First-principles data

As measured, NaBF4 (Cmcm) has a volume of 12.11 Å³/atom (diffraction). HSE06 predicts that ferruccite (NaBF4) (Cmcm) has a volume of 12.3 Å³ per atom.
When TiNiSi (Pnma) is measured, the volume is 13.19 Å³/atom (diffraction). PBEsol gives TiNiSi (F-43m) a volume of 14.0 Å³ per atom.
SevenNet-0 (machine-learned potential) gives CaZnO2 (I41/amd) a volume of 12.2 Å³ per atom.
r2SCAN gives Ti4VSiSb2 (I4/mcm) a volume of 16.9 Å³ per atom.
As measured, Bi2O3 (P-421c) has a volume of 16.91 Å³/atom (diffraction). r²SCAN+rVV10 gives Bi2O3 (Iba2) a volume of 17.0 Å³ per atom.
LDA gives Heusler TiRu2Al (Fm-3m) a volume of 13.4 Å³ per atom.
PBE predicts that MgNiMn3O8 (Cm) has a volume of 10.2 Å³ per atom.
PET-OMAD-S (machine-learned potential) predicts that Si3C (P-4m2) has a volume of 14.6 Å³ per atom.
Measurements on CaPd5 (P6/mmm) find a volume of 16.15 Å³/atom (diffraction). r2SCAN predicts that CaPd5 (P6/mmm) has a volume of 17.9 Å³ per atom.
r2SCAN predicts that ordered Mg0.5Zn0.5O (P-4m2) has a volume of 11.8 Å³ per atom.
Measurements on unstrained InP (F-43m) find a volume of 25.27 Å³/atom (diffraction). PBEsol predicts that zinc-blende InP (-1.5% uniaxial strain along [001]) has a volume of 25.3 Å³ per atom.
r²SCAN+U predicts that Ba3FeRuO7 (I4mm) has a volume of 14.6 Å³ per atom.